Simulation summary

We ran MACE-MPA-0 (machine-learned potential) on Ti$_{3}$MoN$_{2}$ in Imma and found that its lowest Γ-point phonon frequency excluding acoustic modes (imaginary reported as negative) is 54.64 cm^-1. We ran r2SCAN meta-GGA on IrSn in Pm-3m and found that its ρ is 14.84 g/cc, its mean nearest-neighbour distance is 2.827 Å, its a is 3.264 Å and its minimum distance from Ir to any other atom is 2.827 Å. When Ce$_{2}$MgNi$_{2}$ in P4/mbm is calculated with r2SCAN meta-GGA (remark: metallic, and in good metals electrons carry most of the heat), the bulk/shear modulus ratio is 2.53, the speed of longitudinal sound waves is 3.88 km/s, the shear wave velocity is 1.97 km/s, the Debye-averaged speed of sound is 2.21 km/s, the Debye temperature (Θ$_{D}$) is 241 K and the minimum lattice thermal conductivity κ$_{min}$ is 0.58 W/(m K). We ran rev-vdW-DF2 on MoPtTe$_{4}$ in P$\bar{6}$m2 and found that its cell volume per atom is 25.5 Å3/atom. We ran the RPA on the bulk modulus (on r²SCAN's orbitals) on Mg$_{3}$MoN$_{4}$ in Pmn2$_{1}$ and found that its bulk modulus K calculated within the RPA is 122 GPa. We ran r2SCAN meta-GGA on the 193Ir Mössbauer spectrum of CrIrO$_{4}$ in Cmmm and found that its isomer shift at Ir nuclei with respect to a metallic Ir absorber is -0.32 mm/s. We ran HSE06 hybrid DFT on CuVN$_{2}$ in R$\bar{3}$m and found that its cell volume per atom is 9.3 Å3/atom. We ran r²SCAN+D3(BJ) on SnH$_{2}$F$_{2}$ in C2/c (remark: doubtful) and found that its cell volume per atom is 12.4 Å3/atom. When Ca3SeC3 in P-6m2 (-0.75% uniaxial strain along [0001]) is calculated with r2SCAN meta-GGA, the strain energy per atom is 0.441 meV atom⁻¹ and the σ (uniaxial, tension positive) is -0.995 GPa. We ran HSE06 hybrid DFT on NaBeCrSe$_{3}$ in Cmcm and found that its calculated E$_{g}$ is 1.64 eV. We ran HSE06 hybrid DFT on interstitial Te in ZnTe in F-43m and found that its no-phonon line energy for electron trapping by the defect in charge state +1 is 1.97 eV, its structural relaxation energy after a defect of charge +1 captures an electron is 0.18 eV, its mean phonon energy ħω for electron capture at q = +1 is 20 meV, its lower bound on the Huang–Rhys factor S for electron capture in charge state +1 is 8.9, its classical barrier for nonradiative electron capture in the +1 charge state is 4.57 eV and its free-to-bound emission peak (radiative electron capture, initial q = +1) is 1.79 eV. When B4 zinc(II) oxide is calculated with AM05, the cell volume per atom is 11.8 Å3/atom. Experiment gives it a volume of 11.90 Å³/atom (293 K, diffraction). When Lu$_{5}$Ru$_{2}$O$_{12}$ in C2/m is calculated with r2SCAN meta-GGA, the enthalpy of formation is -2.96 eV/atom. We ran r²SCAN+rVV10 on PtP2S6 in C2 (at 300 K) and found that its heat-carrier mean free path (median) is 130 nm, its median v$_{g}$ (heat carriers) is 3.1 km/s and its τ$_{median}$ of heat-conducting phonons is 40 ps. We ran r²SCAN+rVV10 with HSE06 band edges on the $\mathrm{Li_{Be}}$ defect in ZnBeTe$_{2}$ in Pmn2$_{1}$ (at the allowed chemical potentials that minimize its formation energy) and found that its formation energy at the VBM for charge state 0 is 0.77 eV and its formation energy at the VBM for charge state -1 is 0.83 eV. When ScTiCoIn in P4mm is calculated with PBEsol+DMFT, the largest long-lived d-shell local moment in the paramagnetic state is 0.304 Bohr magnetons, the instantaneous d-shell moment (maximum over sites) is 1.637 Bohr magnetons and the mass enhancement factor is 1.265.